First-principles data

Formula	Space group	Case	Method	Remark	Result	experiment
1T-TiTe$_2$	-	-	rVV10	-	theoretical band-gap energy 0.0 eV	band gap 0 eV (metallic, no gap)
monoclinic MgP$_4$	P2$_1$/c, monoclinic	evaluated at temperature T = 600 K	r2SCAN meta-GGA	-	size of cubic forces relative to harmonic forces in per cent for classical thermal motion 22; % of heat-carrying phonon scattering from 4ph processes 17; 100 × κ$_C$/(κ$_P$ + κ$_C$) 8	-
orthorhombic Hf$_5$Pd$_9$P$_7$	Amm2, orthorhombic	-	r2SCAN meta-GGA	-	shear elastic modulus 54.1 GPa; E-modulus 146 GPa; Poisson's ratio σ 0.35; density 10.5 g/cm³; bulk modulus (K) 160 GPa; universal anisotropic index 0.32	-
hexagonal MnIrP	P$\bar{6}$2m, hexagonal	-	DFT (PBEsol)	-	lowest ω$_{opt}$(Γ) (< 0 if imaginary) 82.50 cm^-1	-
monoclinic BaTiO$_3$	P2$_1$/m, monoclinic	-	r2SCAN meta-GGA	-	average QTAIM charge of Ba 1.63 e; average QTAIM charge of Ti 2.22 e; average QTAIM charge of O -1.28 e	-
orthorhombic CoNiCuSn	Pmmm, orthorhombic	-	HSE06 hybrid DFT	-	DOS within ~0.4 eV of E$_F$ 0.376 states/eV per atom; frequency of the highest optical mode at Γ in the computed cell 265.9 cm^-1	-
hexagonal Y$_2$Ni$_3$Ge	P6$_3$/mmc, hexagonal	-	r2SCAN meta-GGA	-	perceptual lightness L* 79; a* coordinate in CIELAB color space 1; CIE b* 0.00; C*$_{ab}$ 1	-
trigonal ZrPd$_2$P$_2$	P$\bar{3}$m1, trigonal	-	r2SCAN meta-GGA	-	Zr 4d orbital occupancy per atom 3.1; band center ε_4d − E$_F$ of occupied Zr states -3.07 eV; Pd 4d orbital occupancy per atom 9.2; band center ε_4d − E$_F$ of occupied Pd states -3.99 eV; P 3p orbital occupancy per atom 3.7; band center ε_3p − E$_F$ of occupied P states -4.45 eV	-
Sr17Ge6N14	P-1	-	r2SCAN + SOC	-	spin splitting ΔE$_{VB}$ 0.00 meV; coefficient α of the SOC-induced valence-band spin splitting 0.00 eV Å; SOC-induced conduction-band spin splitting 0.00 meV; conduction-band spin-splitting coefficient α 0.00 eV Å	-
rhombohedral BaHfP$_2$	R$\bar{3}$m, rhombohedral	-	r2SCAN meta-GGA	-	atomic volume 24 A^3/atom	-
orthorhombic LiAu$_5$	Cmmm, orthorhombic	-	r2SCAN meta-GGA	-	average imaginary part of the interband relative permittivity (800–2500 nm) 35	-
cubic SnTe	-	-	PET-OMat-S (machine-learned potential)	-	atomic volume 33 A^3/atom	volume 31.45 Å³/atom (diffraction)
hexagonal MnAs(10$\bar{1}$1) deposited on rhombohedral NaLuS$_2$(0001)	-	-	r2SCAN+rVV10 with HSE06 band edges	this method failed a lab check: a barrier's change between two metals on one substrate	n-type barrier height 0.873 eV; p-type barrier height 2.37 eV	-
monoclinic Ba$_2$GaSnAs	P2$_1$/m, monoclinic	evaluated at temperature T = 300 K	r2SCAN+rVV10	-	50% thermal conductivity accumulation frequency at 100 nm grain size 41 cm^-1; 90% thermal conductivity accumulation frequency at 100 nm grain size 82 cm^-1	-
Sr2Cu2O5	Ima2	-	r2SCAN meta-GGA	-	bulk modulus B$_0$ 107 GPa	-
U2O2Se	P-3m1	-	r2SCAN meta-GGA	-	density 10.35 g/cm³; decomposition energy (negative if stable) -86 meV atom⁻¹; cohesive energy 6.71 eV atom⁻¹; density of states at the Fermi level 0.04 per eV per atom	-